DFT results

PBEsol+DMFT predicts that SrPdP (I41md) (-1.5% uniaxial strain along [100], other dimensions held) has a γ of 2.865 mJ/(mol K²). PBEsol+DMFT predicts that CoIrAgCu (Pmm2) has a γ of 55.52 mJ/(mol K²). DFT (r2SCAN) predicts that L12 Ni3Ge (Pm-3m) has an isobaric heat capacity at 300 K of 96.0 J/(mol K), a specific heat (300 K) of 0.387 J/(g K) and an electronic contribution to the heat capacity of 1.2 J/(mol K). DFT (r2SCAN) gives ZnMnScS$_{4}$ (Imma, #74) a heat capacity at constant volume (50 K) of 35.0 J/(mol K), a heat capacity at constant volume (100 K) of 90.3 J/(mol K), a heat capacity at constant volume (200 K) of 142.8 J/(mol K), a heat capacity at constant volume (298 K) of 158.9 J/(mol K), a heat capacity at constant volume (600 K) of 170.1 J/(mol K) and a heat capacity at constant volume (1000 K) of 172.9 J/(mol K). DFT (r2SCAN) predicts that Mg$_{8}$Au$_{3}$Bi$_{2}$ (Cmmm, #65) has a convex hull distance ΔE$_{hull}$ of 39 meV per atom, a cohesive energy of 2.61 eV/atom, a density of states at the Fermi energy of 0.22 per eV per atom, a bare electronic specific heat coefficient γ of 6.6 mJ/(mol K²), a density of 6.68 g/cm^3 and a ΔH$_{f}$ (incl. SOC) of -0.422 eV/atom. DFT (r2SCAN) predicts that TmBi$_{2}$O$_{4}$Br (P4/mmm, #123) has a heat capacity at constant volume (50 K) of 52.8 J/(mol K), a heat capacity at constant volume (100 K) of 96.8 J/(mol K), a heat capacity at constant volume (200 K) of 147.2 J/(mol K), a heat capacity at constant volume (298 K) of 170.4 J/(mol K), a heat capacity at constant volume (600 K) of 191.2 J/(mol K) and a heat capacity at constant volume (1000 K) of 196.0 J/(mol K). PBEsol+DMFT gives a (001)-oriented film of MoRu$_{6}$ (approximately 12 Å thick, {210} in cubic notation) a γ of 23.317 mJ/(mol K²). DFT (r2SCAN) gives HfZr$_{3}$Rh$_{4}$ (P4/mmm, #123) a convex hull distance ΔE$_{hull}$ of 88 meV per atom, a cohesive energy of 6.47 eV/atom, a density of states at the Fermi energy of 0.94 per eV per atom, a bare electronic specific heat coefficient γ of 17.76 mJ/(mol K²), a density of 10.22 g/cm^3 and a ΔH$_{f}$ (incl. SOC) of -0.819 eV/atom. r2SCAN+rVV10 predicts that CsCeBeS4 (P21/m) has a convex hull distance ΔE$_{hull}$ of 84 meV per atom, a cohesive energy of 4.57 eV/atom, a density of states at the Fermi energy of 0.11 per eV per atom, a bare electronic specific heat coefficient γ of 1.89 mJ/(mol K²) and a density of 3.96 g/cm^3. DFT (r2SCAN) gives Mg8In3Ga2 (Cmmm) a convex hull distance ΔE$_{hull}$ of 43 meV per atom, a cohesive energy of 2.15 eV/atom, a density of states at the Fermi energy of 0.28 per eV per atom, a bare electronic specific heat coefficient γ of 8.7 mJ/(mol K²) and a density of 3.73 g/cm^3. r2SCAN+DMFT at 600 K with a fixed double counting predicts that YCo$_{2}$Cu$_{3}$ (Cmmm, #65) (double counting: fixed, bands: r2scan, kelvin: 600) has a smaller of the magnetic-ion shares of the valence and conduction band edge states in DMFT, taken as 0 when no gap exists or a wide band sets it of 0.00 % and an electronic heat capacity coefficient by DMFT of 33.0 mJ/(mol K²). DFT (r2SCAN) gives Ca$_{2}$Mg$_{3}$Ga$_{2}$ (C2/m, #12) a convex hull distance ΔE$_{hull}$ of 33 meV per atom, a cohesive energy of 2.45 eV/atom, a density of states at the Fermi energy of 0.43 per eV per atom, a bare electronic specific heat coefficient γ of 7.14 mJ/(mol K²) and a density of 2.82 g/cm^3. DFT (r2SCAN) gives W$_{2}$SiP (P4mm, #99) a convex hull distance ΔE$_{hull}$ of 83 meV per atom, a cohesive energy of 6.25 eV/atom, a density of states at the Fermi energy of 0.27 per eV per atom, a bare electronic specific heat coefficient γ of 2.60 mJ/(mol K²), a density of 12.76 g/cm^3 and a ΔH$_{f}$ (incl. SOC) of -0.226 eV/atom. DFT (r2SCAN) gives Mg$_{2}$CrTi$_{3}$S$_{8}$ (R-3m, #166) a convex hull distance ΔE$_{hull}$ of 61 meV per atom, a cohesive energy of 4.67 eV/atom, a density of states at the Fermi energy of 0.49 per eV per atom, a bare electronic specific heat coefficient γ of 16.1 mJ/(mol K²) and a density of 3.02 g/cm^3. PBEsol+DMFT gives Cu$_{2}$TiP$_{2}$ (P-3m1, #164) a γ of 2.965 mJ/(mol K²). DFT (r2SCAN) predicts that Mg$_{2}$CuIn$_{8}$ (P4/mmm, #123) has a convex hull distance ΔE$_{hull}$ of 44 meV per atom, a cohesive energy of 2.45 eV/atom, a density of states at the Fermi energy of 0.39 per eV per atom, a bare electronic specific heat coefficient γ of 10.2 mJ/(mol K²) and a density of 6.65 g/cm^3. PBEsol+DMFT predicts that Mg$_{2}$Co$_{3}$Ga (R-3m, #166) ((0001) in-plane biaxial strain of -2%) has a γ of 92.34 mJ/(mol K²). r2SCAN+rVV10 predicts that C4H4CdN10 (Pbcn) has a heat capacity at constant volume (50 K) of 36 J/(mol K), a heat capacity at constant volume (100 K) of 84 J/(mol K), a heat capacity at constant volume (200 K) of 152 J/(mol K), a heat capacity at constant volume (298 K) of 207 J/(mol K), a heat capacity at constant volume (600 K) of 325 J/(mol K) and a heat capacity at constant volume (1000 K) of 393 J/(mol K). DFT (r2SCAN) gives CaPt2GaAl (I-4m2) a convex hull distance ΔE$_{hull}$ of 35 meV per atom, a cohesive energy of 4.98 eV/atom, a density of states at the Fermi energy of 0.40 per eV per atom, a bare electronic specific heat coefficient γ of 4.70 mJ/(mol K²), a density of 9.29 g/cm^3 and a ΔH$_{f}$ (incl. SOC) of -0.982 eV/atom. DFT (r2SCAN) predicts that Pt$_{2}$Ag$_{3}$Zn$_{4}$ (C2/m, #12) has a convex hull distance ΔE$_{hull}$ of 63 meV per atom, a cohesive energy of 3.15 eV/atom, a density of states at the Fermi energy of 0.24 per eV per atom, a bare electronic specific heat coefficient γ of 5.04 mJ/(mol K²), a density of 11.93 g/cm^3 and a ΔH$_{f}$ (incl. SOC) of -0.261 eV/atom. PBEsol+DMFT predicts that Heusler TiCo2Al (Fm-3m) has a γ of 18.408 mJ/(mol K²). PBEsol+DMFT at 600 K with a fixed double counting gives ZnTi$_{3}$N$_{2}$ (P6$_{3}$/mmc, #194) a smaller of the magnetic-ion shares of the valence and conduction band edge states in DMFT, taken as 0 when no gap exists or a wide band sets it of 0.00 % and an electronic heat capacity coefficient by DMFT of 5.94 mJ/(mol K²). DFT (r2SCAN) gives NbAs$_{2}$ (C2/m, #12) a convex hull distance ΔE$_{hull}$ of 0.0 meV per atom, a cohesive energy of 4.67 eV/atom, a density of states at the Fermi energy of 0.07 per eV per atom, a bare electronic specific heat coefficient γ of 0.48 mJ/(mol K²) and a density of 7.38 g/cm^3. As measured, it has a Sommerfeld coefficient of 0.45 mJ/(mol K²) (from the specific heat, on a single crystal) and a density of 7.41 g/cm³ (monoclinic). DFT (r2SCAN) predicts that La$_{2}$ScGaO$_{6}$ (P2$_{1}$/c, #14) has a heat capacity at constant volume (50 K) of 32 J/(mol K), a heat capacity at constant volume (100 K) of 87 J/(mol K), a heat capacity at constant volume (200 K) of 165 J/(mol K), a heat capacity at constant volume (298 K) of 202 J/(mol K), a heat capacity at constant volume (600 K) of 235 J/(mol K) and a heat capacity at constant volume (1000 K) of 244 J/(mol K).